Computed values

Compound; Symmetry; System; Method; Remark; Theoretical band gap Eg [eV]; measured
AcPuS₄Tl₂; P2/m; -; DFT-HSE06; -; 2.3; -
As₄LaScY₂; P2/m; -; DFT-HSE06; -; 0.0; -
AsO₄Zr; Cm; -; DFT-HSE06; -; 5.3; -
Na2ThAu2Te4; C2/m; -; DFT-PBEsol; doubtful; 0.7; -
La2PtGa; P21/m; (010) surface, 10.8 Å film; DFT-HSE06; -; 0.0; -
Sr2Au12Zn5; R-3m; -; DFT-r2SCAN; -; 0.0; -
Ge2ON2; Cmc21; -; DFT-HSE06; -; 4.5; -
Ag₃KS₂Se₂Zr; Cmm2; +3% (001) biaxial strain, out-of-plane dimension fixed; DFT-HSE06; -; 2.1; -
Ca2AlNbO6; P21/c; -; r2SCAN0; -; 6.3; -
silver thiogallate; C2/m; -; PBE0; -; 2.4; AgGaS2 (chalcopyrite, I-42d): band gap = 2.73 eV (300 K)
β-NaFeO2-type magnesium tin nitride; -; -; GW (G₀W₀@r2SCAN); -; 2.5; MgSnN2 (alloy, Fm-3m): band gap = 2.3 eV
B₄S₄Se₃Te; P1; -; DFT-r2SCAN; -; 1.9; -
FrLaS2; P63/mmc; -; LAK; -; 3.0; -
Ga₂NP; -; (110)-oriented film, ca. 9 Å thick, in the ordered crystal's own setting, outermost P sites occupied by As; DFT (LDA); -; 1.4; -
Cr₂Ta; Fd3̄m; -2% [111] uniaxial strain; BEEF-vdW; -; 0.0; -
PbGeSi4N8; Pm; -; HSE06@PBE; -; 3.0; -
Ge₅Si; I4̄m2; -; DFT-HSE06; -; 1.0; -
Pt₂RuSc₃; P3̄m1; -; optB86b-vdW; -; 0.0; -
B₂GaP₃; Imm2; -; DFT-HSE06; -; 1.2; -
Nb₂SnTi; P4₂/mmc; -; optB88-vdW; -; 0.0; -
GeSi₄Sn₃; Amm2; -; DFT-PBEsol; -; 0.0; -
FrCuUTe3; Cmcm; -; r2SCAN+rVV10; -; 0.5; -
AsO₄Rh; Cmmm; -; DFT-r2SCAN; -; 0.0; -
Al₃Fe₂Ga; C2; biaxial ε∥ = +0.5%, (001) plane; LAK; -; 0.5; -
Ta2Nb2CN; P3m1; +1% biaxial strain in the (0001) plane; DFT-HSE06; -; 0.0; -
BaGaPd₂; R3̄m; -; DFT-r2SCAN; -; 0.0; -
Rb3KMg2F9; P-3m1; -; DFT-HSE06; -; 0.0; -
TaW3TcO15; P21; -; DFT-HSE06; -; 1.8; -
CdCu₂F₉Tl₃; P3̄m1; -; DFT-r2SCAN; -; 0.0; -
Sr3Mn2RhO9; P-3m1; -; DFT-HSE06; -; 0.0; -
K₂MoNa₂O₁₂W₃; Amm2; -; DFT-HSE06; -; 0.0; -
As₄Mg₄Th; R3̄m; -; DFT-HSE06; -; 1.1; -